DFT results

Formula & Space group & System & experiment & Method & Remark & Result \\
\hline
MoTe2 & P21/m & -0.8% biaxial strain in the (001) plane & MoTe2 (1T', P21/m): optical gap 0.06 eV (monolayer, mechanically exfoliated, approximate, FTIR absorption) & DFT (LDA) & - & computed energy gap 0.0 eV \\
rock-salt SrS & - & - & volume 27.14 Å³/atom (diffraction) & optB86b-vdW & - & volume 27 Å^3/atom \\
Al3 Au2 Hf3 Pd1 & I$\bar{4}$m2 & - & - & DFT-r2SCAN & - & formation energy -0.6 eV per atom \\
Cl1 N1 Sr2 & R$\bar{3}$m & - & - & vdW-DF2 & - & frequency of the lowest Γ-point optical mode (negative values denote imaginary frequencies) 104.3 1/cm \\
K4IF3 & Pm-3m & - & - & PBE+D3(BJ) & - & electron band mass 0.50 mₑ \\
As2 B1 In1 & P$\bar{4}$m2 & - & - & PET-OMAD-S (machine-learned potential) & - & frequency of the lowest Γ-point optical mode (negative values denote imaginary frequencies) 64.21 1/cm \\
C2 Mo1 Sc1 & P6$_{3}$/mmc & - & - & DFT-r2SCAN & - & net magnetization 0.0 Bohr magnetons per atom \\
rock-salt BaTe & Fm$\bar{3}$m & - & volume 42.62 Å³/atom (diffraction) & DFT (LDA) & - & volume 41 Å^3/atom \\
N1 W1 Zr1 & P4/nmm & - & - & DFT-PBE & - & mean density of states in a window of roughly ±0.2 eV centred on E$_{F}$ 0.873 states/eV per atom \\
F3 Li1 Zn1 & Pm$\bar{3}$m & - & - & DFT-PBEsol & - & formation energy -2.3 eV per atom \\
ordered Ge$_{0.125}$Si$_{0.875}$ & R3m & - & - & PET-OMAD-S (machine-learned potential) & without LO-TO splitting & highest Γ-point phonon frequency 498 1/cm \\
marcasite-type RuP2 & Pnnm & - & - & DFT-PBEsol & - & electron band mass 0.66 mₑ \\
Mo1 O8 V2 & P$\bar{3}$m1 & - & - & r2SCAN+rVV10 & - & computed energy gap 1.7 eV \\
Ga1 Ge1 Li1 & P6$_{3}$mc & - & - & PBE+D3(BJ) & - & mean density of states in a window of roughly ±0.2 eV centred on E$_{F}$ 0.076 states/eV per atom \\
As2 Mg1 O6 & P$\bar{3}$1m & - & - & DFT-r2SCAN & without LO-TO splitting & highest Γ-point phonon frequency 753 1/cm \\
Li2 O3 Te1 & Cmc2$_{1}$ & - & - & r2SCAN+rVV10 & - & min ω$_{opt}$(Γ) 64 1/cm; top of the phonon spectrum at Γ with the LO–TO correction applied 801 1/cm; average frequency ω$_{avg}$ of the polar lattice vibrations 293 1/cm \\